r²SCAN run on NbSbO4 (P-1, triclinic) finished: volume = 13.9 Å³/atom; vs measured: NbSbO4 (Pna21): volume 13.47 Å³/atom (diffraction)
PET-OMAD-S (machine-learned potential) run on Mo2NbTa3 (P4/mmm, tetragonal) finished: volume = 16.7 Å³/atom
r²SCAN+U run on NiYb2BaO5 (Immm, orthorhombic) finished: volume = 13.3 Å³/atom; vs measured: volume 13.11 Å³/atom (diffraction)
r²SCAN run on Mo6NdAs2Te6 (R-3, rhombohedral) finished: volume = 24.0 Å³/atom
r²SCAN run on Cs2TeF7 (C2/c, monoclinic) finished: volume = 19.2 Å³/atom
r²SCAN run on PaLaO4 (R-3m, rhombohedral) finished: volume = 14.2 Å³/atom
r²SCAN+U run on CrMnY2O6 (P21/c, monoclinic) finished: volume = 11.1 Å³/atom
r²SCAN+rVV10 run on Al2MgSe4 (I-4, tetragonal) finished: volume = 25.1 Å³/atom
r²SCAN+U run on PuU3Cs2O12 (R-3m, rhombohedral) finished: volume = 19.7 Å³/atom
r²SCAN run on ZnHgMg4Te6 (P3m1, trigonal) (remark: doubtful: two programs disagree under PBEsol) finished: volume = 33.2 Å³/atom
GGA-PBEsol run on antimony selenide (R-3c, rhombohedral) finished: volume = 29.0 Å³/atom; vs measured: Sb2Se3 (Pnma): volume 27.09 Å³/atom (diffraction)
rMS-RPBEl run on Cr2LaSi2C (P4/mmm, tetragonal), [001] axis strained uniaxially by +1% finished: volume = 14.5 Å³/atom
PET-OMAD-S (machine-learned potential) run on AuCu2Pt2Ba (Cccm, orthorhombic) finished: volume = 18.4 Å³/atom
SOGGA11 run on CdMgHg8Se8Te2 (C2, monoclinic) finished: volume = 33.3 Å³/atom
r²SCAN+U run on LiVH2P2O8 (P21212, orthorhombic) finished: volume = 10.0 Å³/atom
r²SCAN run on Chevrel phase LiMo6Se8 (R-3) finished: volume = 20.9 Å³/atom
r²SCAN run on InTi3N2 (P63/mmc) finished: volume = 12.7 Å³/atom
HSE run on GaBiSeO6 (P312, trigonal) finished: volume = 12.0 Å³/atom
LAK run on TaCaNO2 (I4/mcm, tetragonal) finished: volume = 12.4 Å³/atom
SCAN+rVV10 run on Ir2LaB2N (I4/mmm, tetragonal), [001] axis strained uniaxially by +0.8% finished: volume = 12.5 Å³/atom
r²SCAN run on Sn2NiNb4 (I4/mcm, tetragonal) finished: volume = 19.3 Å³/atom
r²SCAN run on CPb3 (Pmmn, orthorhombic) finished: volume = 29.0 Å³/atom
LDA run on KP3 (I4/mcm, tetragonal) finished: volume = 26.9 Å³/atom
r²SCAN run on PdCaSi3 (Cmmm, orthorhombic) finished: volume = 18.3 Å³/atom